First-principles data

Within HSE06, ordered BSe0.5S0.5 [P-3m1] is found to have a theoretical E_g (direct) of 3.83 eV.

MnThPN [P4/nmm] was studied in r2SCAN, where its theoretical density equals 7.65 g/cm3 and its atomization energy per atom equals 5.81 eV atom⁻¹.

TlF [Cmcm] was studied in r2SCAN+rVV10, where its V/N equals 20.5 Å³/atom. As measured, TlF (Pma2) has a volume of 21.63 Å³/atom (diffraction).

WRu2In [Fm-3m] (on the lattice of WRu2Al) was studied in WC, where its electronic DOS in a window of about ±0.2 eV centered on the Fermi energy equals 1.056 states/eV per atom and its mean Fermi velocity ⟨v_F⟩ equals 2.414 10⁵ m/s.

AgAs2P2Br [P-1] was studied in r2SCAN, where its net magnetic moment μ equals 0.00 Bohr magnetons per atom.

ZrMgF6 [Imma] was studied in r2SCAN, where its theoretical density equals 2.43 g/cm3, its signed distance to the hull of all other phases (positive above) equals 92 meV/atom and its atomization energy per atom equals 5.46 eV atom⁻¹.

Within a relaxation time of 10 fs in r2SCAN, K2AuBi [Cmcm] (temperature: 600, doping: 19) is found to have an n-type PF_max (600 K, τ = 10 fs) of 46.6 μW/(cm K²) and a p-type PF_max (600 K, τ = 10 fs) of 44.6 μW/(cm K²).

rock-salt SrTe was studied in HSE06, where its theoretical E_g (direct) equals 3.26 eV. In experiments on SrTe (Fm-3m), the smallest direct gap is 3.6 eV (optical spectroscopy).

CsLuC2O6 [R-3m] was studied in HSE06, where its theoretical E_g (direct) equals 5.94 eV, its theoretical density equals 4.48 g/cm3 and its signed distance to the hull of all other phases (positive above) equals -72 meV/atom.

Within r2SCAN+U+rVV10, VCoCs2Cl6 [P-3m1] is found to have a net magnetic moment μ of 0.00 Bohr magnetons per atom.

Mg3CrS4 [I4/mcm] was studied in r2SCANh, where its theoretical E_g (direct) equals 0.59 eV and its theoretical density equals 3.02 g/cm3.

Within r2SCAN+rVV10, VKO3 [Ima2] is found to have an enthalpy of formation of -2.53 eV atom⁻¹. As measured, VKO3 (orthorhombic, Pbcm) has a formation enthalpy of -1170 kJ/mol.

ZnCsCl3 [Pm-3m] was studied in PBEsol, where its V/N equals 24.4 Å³/atom.

Cr2MgO4 [Fd-3m] was studied in r2SCAN+U, where its enthalpy of formation equals -2.62 eV atom⁻¹. Measurements on it find a formation enthalpy of -1784 kJ/mol (298.15 K, assessed experimental thermochemistry).

Within PBE, Sn2Se3 [Cmcm] is found to have a net magnetic moment μ of 0.00 Bohr magnetons per atom.

Within LDA, LaBaSi4 [I-4m2] is found to have a theoretical band-gap energy of 0.00 eV.

Within r2SCAN, K3NiO6 [C2/c] is found to have a net magnetic moment μ of 0.30 Bohr magnetons per atom.

Within revPBE, SiC [P3m1] is found to have a harmonic mean of the directional hole effective masses of 0.566 mₑ. Experimentally, SiC (4H, P63mc) has a hole mass of 1 m_e (density-of-states).

Within r2SCAN, BiIrZr [F-43m] is found to have a V/N of 22.3 Å³/atom.

Within r2SCAN, GaScLi2O4 [I-4m2] is found to have a theoretical density of 4.27 g/cm3, a signed distance to the hull of all other phases (positive above) of 60 meV/atom and an atomization energy per atom of 5.34 eV atom⁻¹.

Within PET-OMAD-S (machine-learned potential), SrZn2N2 [P-3m1] is found to have a V/N of 13.2 Å³/atom.

Within PET-OMAD-S (machine-learned potential), fluorite-type Sn2Pt is found to have a Hill shear modulus of 14.31 GPa, an E_VRH of 40.82 GPa, an elastic stiffness c11 of 122.7 GPa, an elastic stiffness c12 of 77.64 GPa, an elastic stiffness c44 of 10.46 GPa and a Poisson's ratio (Voigt–Reuss–Hill average) of 0.427.

Within r2SCAN, ZrFeF6 [R-3] is found to have an enthalpy of formation of -3.39 eV atom⁻¹.

Within PBEsol, ZnNi2Co2 [I4/mmm] is found to have a maximum local moment m_max of 1.69 μB, a μ_0M of 0.00 T, an unsigned degree of spin polarisation at E_F of 0.0 % and an E(lowest non-FM order) − E(FM) of -5 meV per magnetic atom.